KSrP in P63/mmc; r2SCAN+rVV10; density 3.16 g/cc; cohesive energy per atom 3.04 eV per atom
Tl2PbMo2O8 in R-3m; r2SCAN meta-GGA; density 6.81 g/cc; E_hull (compound itself excluded from the hull) 25 meV atom⁻¹; cohesive energy per atom 4.94 eV per atom
rocksalt NbC in Fm-3m, +0.75% axial strain in the [001] direction; r2SCAN meta-GGA; volume 11 Å³ per atom; vs experimental value: unstrained NbC (Fm-3m): volume = 11.16 Å³/atom (diffraction)
Yb2SnH2 in I4/mmm; r2SCAN meta-GGA; volume 18 Å³ per atom
B1 ScAs; r2SCAN meta-GGA; r2SCAN plasma frequency 2.60 eV; ρ(300 K) for 8 nm × 8 nm wire from r2SCAN 68.4 μΩ·cm; phonon contribution to the resistivity at 77 K (Ziman formula, r2SCAN meta-GGA) 1.77 μΩ·cm; r2SCAN phonon-limited TCR at 300 K 0.39 % per K; Drude momentum relaxation time at T = 300 K calculated with r²SCAN 40.3 fs; ratio of the largest to the smallest principal resistivity calculated with r2SCAN 1
Na4Mg5Se5Cl4 in Pmmn; a symmetry test for piezoelectricity; absolute c-axis piezoelectric strain coefficient d_33 0.0 pC/N; maximum thickness-mode coupling k_t² for longitudinal bulk acoustic waves 0.0 %; d_33,max 0.0 pC/N; e_33,max 0.00 C/m²; maximum effective transverse piezoelectric coefficient e31,f 0.00 C/m²; maximum piezoelectric voltage constant g_33 0 mV m/N
CsIn4As2 in I4/mmm; r2SCAN meta-GGA; density 5.19 g/cc; E_hull (compound itself excluded from the hull) 65 meV atom⁻¹; density of states at the Fermi energy 0.39 per eV per atom
Y2Os in I4/mcm, (110) surface; DFT (PBE); electron work function 2.8 eV